Computed values

Tl₂UCl₆ (No. 14) / HSE06 hybrid DFT / calculated band gap 3.27 eV
PdGaF$_{5}$ (Immm) / HSE06 hybrid DFT / calculated band gap 3.39 eV
In$_{5}$N$_{4}$P (R3m), under 20 GPa pressure / DFT-LDA / calculated band gap 0.00 eV
Ba$_{3}$Ta$_{2}$O$_{3}$S$_{4}$ (P6$_{3}$) / BEEF-vdW / calculated band gap 0.00 eV
ordered Ga$_{0.5}$Al$_{1.5}$NP (Pm), +3% uniaxial strain parallel to [001] / evGW@r2SCAN / calculated band gap 1.94 eV
delafossite AgAlO$_{2}$ (R$\bar{3}$m), +1.5% (10$\bar{1}$0) biaxial strain / LC-ωPBE / calculated band gap 8.12 eV; vs measured: unstrained AgAlO2 (3-layer polytype, R-3m): band gap 3.2 eV (powder, diffuse reflectance)
Tl$_{2}$NiInF$_{6}$ (Fm$\bar{3}$m) / HSE06 hybrid DFT / calculated band gap 0.98 eV
YNi$_{4}$B (P6/mmm), biaxially strained by +1% in the (0001) plane, cell otherwise fixed / r2SCAN meta-GGA / calculated band gap 0.00 eV; vs measured: unstrained YNi4B (P6/mmm): band gap 0 eV (a metal, no gap)
NaAgZnSnS4 (I-4) / r2SCAN meta-GGA / calculated band gap 1.33 eV
CdAs$_{2}$ (P4$_{3}$2$_{1}$2) / HSE06 hybrid DFT / calculated band gap 1.46 eV; vs measured: CdAs2 (tetragonal, I4122): band gap 1.0 eV
OsCuAl (P4/nmm) / DFT (PBEsol) / calculated band gap 0.00 eV
TaMn4Al4Si6 (I4/mmm) / r2SCAN meta-GGA / calculated band gap 0.00 eV
LiNbN2 (Pnma) / r2SCAN meta-GGA / calculated band gap 1.46 eV
Y$_{8}$SiTe$_{4}$S$_{3}$ (R$\bar{3}$m) / HSE06 hybrid DFT / calculated band gap 0.00 eV
KTlAu$_{2}$Te$_{2}$ (P$\bar{3}$m1) / HSE06 hybrid DFT / calculated band gap 0.00 eV
CsCuO (Cmcm) / DD-PBE0 / calculated band gap 3.19 eV